DFT results

Within GGA-PBE, Mn4Co4CuSn (R-3m) is found to have a formation energy from the elements of 0.0 eV atom⁻¹. PtPdSi2 (Pmn21) (-1% isotropic strain within the (001) plane) was studied in BLYP, where its DOS near EF (about ±0.2 eV) equals 0.284 states/eV per atom. K2NaAlAs2 (Ibam) was studied in HSE, where its theoretical smallest direct band-gap energy Eg,dir equals 2.17 eV. SnS (I41/amd) was studied in r²SCAN, where its high-frequency dielectric constant equals 16.64. In the lab, SnS (Pnma) shows an electronic permittivity of 14 (single crystal, along c, 300 K, oscillator fit to polarised far-infrared reflectivity). BiCrCl6 (P-31c) was studied in r²SCAN+rVV10, where its theoretical Eg equals 2.4 eV. A (010)-oriented surface of ZrTiN (Cmmm) (7.7 Å thick layer) was studied in GGA-PBE, where its surface energy σ equals 2.4 J/m2. Within r²SCAN, delafossite CuLaO2 (R-3m) (remark: doubtful) is found to have a hole effective mass (harmonic mean over directions) of 2.032 m_e. A 2D sheet of ZrSeS was studied in HSE06@PBE, where its theoretical Eg equals 1.5 eV.